First-principles data

Within GW (G0W0@r²SCAN), hexagonal ScAlCO (space group P63mc) is found to have a computed lowest direct bandgap of 3.76 eV, a QP renormalization factor Z_VBM of 0.77 and a Z_CBM of 0.77. rhombohedral rubidium metaborate (RbBO2) (space group R-3c) was studied in HSE06, where its computed lowest direct bandgap equals 5.72 eV. Within HSE06, monoclinic ordered Sr0.5Ca0.5MnO3 (space group P21/m) is found to have a computed lowest direct bandgap of 2.18 eV. HfS3 (space group Cmcm) was studied in HSE06, where its computed lowest direct bandgap equals 1.79 eV, its computed E_gap with SO coupling equals 1.79 eV and its computed smallest same-k valence-to-conduction gap with SOC equals 1.79 eV. In the lab, HfS3 (ZrSe3 type, P21/m) shows an optical gap of 1.95 eV (diffuse reflectance spectroscopy). In the lab, HfS3 (monoclinic ZrSe3-type, P21/m) shows a smallest direct gap of 2.3 eV (nanostructure, UV-vis-NIR absorption). Within HSE06, Rb2GeP2 (space group Ibam) is found to have a computed lowest direct bandgap of 2.25 eV and a computed E_gap with SO coupling of 1.92 eV. Within HSE06, triclinic PdAuF6 (space group P-1) is found to have a computed lowest direct bandgap of 2.12 eV. cubic Ba2MgRhO6 (space group Fm-3m) was studied in HSE06, where its computed lowest direct bandgap equals 1.00 eV. Within r²SCANh, triclinic ordered Sr0.5Ca1.5LaSbO6 (space group P1) is found to have a computed lowest direct bandgap of 5.88 eV, a mass per unit volume of 5.55 g/cm³ and a decomposition energy ΔE_d (compound minus competing phases) of -16 meV/atom.